First-principles data

| Formula | Symmetry | System | Theory | Remark | Result | observed |
|---|---|---|---|---|---|---|
| Pr2Mn2O3Se2 | I4/mmm, no. 139 | - | HSE06 | 4f levels left out | computed energy gap 2.49 eV | - |
| Rh2MnGa | P4/mmm, no. 123 | - | r2SCAN | - | average volume of rhodium atoms by Bader partitioning 16.8 Å³; average volume of manganese atoms by Bader partitioning 10.0 Å³; average volume of gallium atoms by Bader partitioning 11.3 Å³ | - |
| InAlN2 | Pmc21 | at 300 K | r2SCAN | - | 100 × F_cubic/F_harmonic at classical thermal displacements 14; four-phonon scattering as a percentage of all scattering of heat-carrying phonons 4; off-diagonal contribution to lattice thermal conductivity in percent 0.00 | - |
| ZrAuZn11 | C2/m, no. 12 | - | r2SCAN | - | density of states at the Fermi energy including spin-orbit interaction 0.21 per eV per atom | - |
| infinite-layer SrCuO2 | P4/mmm, no. 123 | - | HSE06 | - | computed energy gap 2.06 eV | SrCuO2 (Cmcm): optical gap 1.42 eV (roughly, for light polarised along the Cu–O chains, at 300 K, by optical absorption and photoreflectance, on a single crystal) |
| Sc2Pt8As | P4/mmm | - | HSE06 | - | mean density of states in a window of roughly ±0.4 eV centred on EF 0.302 states/eV per atom | - |
| cubic Y2O3 | Ia-3 | Ca on Y's site next to Si on Y's site | HSE06 | some electrons of Si_Y(-2) may be the host's own | association energy for EF at the CBM (positive = bound) -0.37 eV | - |
| MnTiO3(0001) with a Cu(111) overlayer | - | - | r2SCAN+rVV10 | - | shortest interatomic distance across the interface 2.32 Å; dipole-induced potential shift at the interface 1.71 eV | - |